DFT results

formula & symmetry & case & method & remark & result & expt. \\
\hline
CaIrInSn & Cmc2₁ & - & r²SCAN & - & heat of formation -0.61 eV/atom & - \\
amorphous Hf75Sr25 oxide & - & - & r2SCAN+rVV10 & a learned potential made the glass & harmonic heat capacity at 500 K 0.337 J/(g K); harmonic heat capacity at 600 K 0.347 J/(g K) & - \\
Ce₃Tl & Pm3̄m & - & r²SCAN & - & pressure shift rate of the highest-frequency vibrational mode 2.1 cm-1/GPa; γ_i of the highest-frequency mode 0.80; minimum of −∂ln ω_i/∂ln V over modes with ω_i ≥ 50 cm-1 0.2; K 40 GPa & - \\
TlMnGe₂Cl₈ & P1̄ & - & HSE06 & - & calculated band gap energy E_g of the free-standing monolayer 1.96 eV & - \\
Ba2Nb5O9 & P4/mmm & - & r2SCAN+rVV10 & - & mass density 6.91 g/cm³; decomposition energy (negative if stable) -10 meV atom⁻¹; cohesive energy (E_coh) 6.88 eV/atom; total DOS at the Fermi energy 0.14 per eV per atom & - \\
HfNbCAs & P6̄m2 & - & r²SCAN & - & Im ε_inter at ħω = 3 eV 15; Im ε_inter at ħω = 5 eV 10 & - \\
LiAl₂TaN₄ & Pmn2₁ & - & r²SCAN & - & highest piezoelectric coupling k² for thickness-longitudinal vibration 8.8 %; largest d_33 over all crystal orientations 9.4 pC/N; maximum longitudinal piezoelectric stress coefficient 1.37 C m⁻²; maximum effective transverse piezoelectric coefficient e31,f 0.95 C m⁻²; maximum longitudinal piezoelectric voltage coefficient 85.9 mV m/N; (e31,f²/ε)_max 8.8 GPa & - \\
Ta₂Mo₃ & R3̄m & - & r²SCAN & - & calculated band gap E_g 0.00 eV & - \\
V₄Co₅As₅ & I4̄ & - & r²SCAN & - & 3d-projected electron count per V site in the occupied bands 3.9; V 3d-band center vs. VBM (occupied states) -1.92 eV; 3d-projected electron count per Co site in the occupied bands 8.0; Co 3d-band center vs. VBM (occupied states) -1.89 eV; 4s-projected electron count per As site in the occupied bands 1.6; As 4s-band center vs. VBM (occupied states) -11.60 eV & - \\
YPd₄Ga₂ & P4₂/mnm & - & r²SCAN & - & ⟨q_Bader⟩(Y) 1.81 e; ⟨q_Bader⟩(Pd) -0.58 e; ⟨q_Bader⟩(Ga) 0.26 e & - \\
Ni₃(O₂)₄ & R3̄ & (101̄1)-oriented surface, outermost layer 2 O, subsurface 2 Ni & r²SCAN & - & vacuum work function 5.46 eV & - \\
tungsten(IV) telluride & Pmn2₁ & - & r2SCAN+rVV10 & - & 5d-projected electron count per W site in the occupied bands 5.1; occupied W 5d band centre relative to E_F -2.77 eV; 5s-projected electron count per Te site in the occupied bands 1.8; occupied Te 5s band centre relative to E_F -11.51 eV; 5p-projected electron count per Te site in the occupied bands 4.1; occupied Te 5p band centre relative to E_F -3.29 eV & - \\
AgSbTeO6 & P-31c & - & r²SCAN & - & average volume per atom 13.8 A^3/atom & - \\
rhodium monogermanide & Pnma & - & r2SCAN-L & - & a 5.690 Å; b lattice parameter 3.351 Å; unit-cell parameter c 6.463 Å & a = 5.704, b = 3.215, c = 6.504 Å (orthorhombic MnP-type, Pnma setting, single crystal X-ray diffraction, on the paper's own axes) \\
Zr5CuBi3 & P63/mcm & (11-20) surface, ending in Zr over 2 Bi & r²SCAN & - & direction-averaged surface stress (tensile positive) 1.7 N/m & - \\
ScNbO4 & C2/m & - & PBEsol & - & m_e* 1.00 m_e & - \\
Ag₂TeS₃ & Cc & Sr dopant on an Ag site (Sr_Ag), site 4a at 0.0 0.28 0.46 & r2SCAN with HSE06 band edges & - & (+/-) transition level above the valence band 1.50 eV; (+/-) transition level below the conduction band 0.77 eV & - \\
Mg₃Ni₂₀P₆ & Fm3̄m & - & r²SCAN & - & CIELAB lightness 75; redness (a*) 6; CIELAB yellow-blue coordinate b* -1; CIELAB chroma C* 6 & - \\
C₁₈H₂₄MgN₂O₁₀ & P1̄ & - & r2SCAN+rVV10 & - & magnitude of the Mg quadrupole coupling constant 2.11 MHz; Mg NQR frequency ν_NQR (highest line) 0.579 MHz & - \\
non-crystalline Hf₀.₆₉Nb₀.₂₅Bi₀.₀₆O₂.₀₉₅ & - & - & r2SCAN+rVV10 & a learned potential made the glass; this method failed its lab check; its conductivities tend to be low & Allen-Feldman thermal conductivity at 600 K 0.891 W m-1 K-1 & - \\
film of Ni₅Ga₃ on AlGaN₂ (0001̄) & - & - & r2SCAN with HSE06 band edges & this method failed its lab check & n-type SBH 2.07 eV; p-type SBH 2.12 eV & - \\
NiSnSbO₆ & C2/c & - & HSE06 & - & maximum absolute site-projected moment within Ni spheres 1.75 μB; maximum absolute site-projected moment within O spheres 0.46 μB & - \\
VMn₃Co₄ & I4/mmm & - & r²SCAN & - & Im ε_inter at ħω = 3 eV 23; Im ε_inter at ħω = 5 eV 8.1 & - \\
K₂PtTeS & Imm2 & - & r2SCAN+rVV10 & - & 5p-projected electron count per Te site in the occupied bands 4.7; Te 5p-band center vs. VBM (occupied states) -2.40 eV; 3p-projected electron count per S site in the occupied bands 4.9; S 3p-band center vs. VBM (occupied states) -2.66 eV & - \\
Zr5Ru & C2/m & - & PBEsol & - & average DOS within approximately ±0.4 eV of the Fermi level 1.151 states/eV per atom & - \\
La₂ThS₅ & Pnma & - & r²SCAN & - & C11 101 GPa; C12 52.3 GPa; C13 40.4 GPa; C22 146 GPa; C23 52.5 GPa; C33 119 GPa & - \\
HfZr₂Se₆ & P3̄m1 & p-type carriers & HSE06 + spin-orbit coupling & - & Seebeck coefficient at 900 K and a carrier concentration of 1e+18 cm⁻³ 258 μV K⁻¹; Seebeck coefficient at 900 K and a carrier concentration of 1e+19 cm⁻³ 420 μV K⁻¹; Seebeck coefficient at 900 K and a carrier concentration of 1e+20 cm⁻³ 240 μV K⁻¹; Seebeck coefficient at 900 K and a carrier concentration of 1e+21 cm⁻³ 79 μV K⁻¹ & - \\
BaRu₂Ge₂ & Fddd & at 3 GPa & r²SCAN & - & average DOS within approximately ±0.2 eV of the Fermi level 0.264 states/eV per atom & - \\
LuAsO4 & P2/c & on the lattice of LuVO4 & HSE06+BSE & - & real part of the complex refractive index at 589 nm with excitonic effects 2.069 & - \\
Sr2Sb2O5 & Pnma & at 300 K & r²SCAN & - & phononic part of the thermal conductivity for heat flow along the crystallographic a axis 1.5 W m-1 K-1; κ_L along b 4.0 W m-1 K-1; lattice thermal conductivity κ_l in the c direction 3.5 W m-1 K-1 & - \\
K₂ZnGe₂O₆ & C222₁ & - & r²SCAN & - & energy above the ground-state hull 0.0 meV atom⁻¹; cohesive energy (E_coh) 4.45 eV/atom; mass density 3.78 g/cm³ & - \\
lunar caustic & R3̄c & - & r²SCAN & - & ab-plane hole mass 3.0 m_e; hole effective mass along the c axis 3.4 m_e & - \\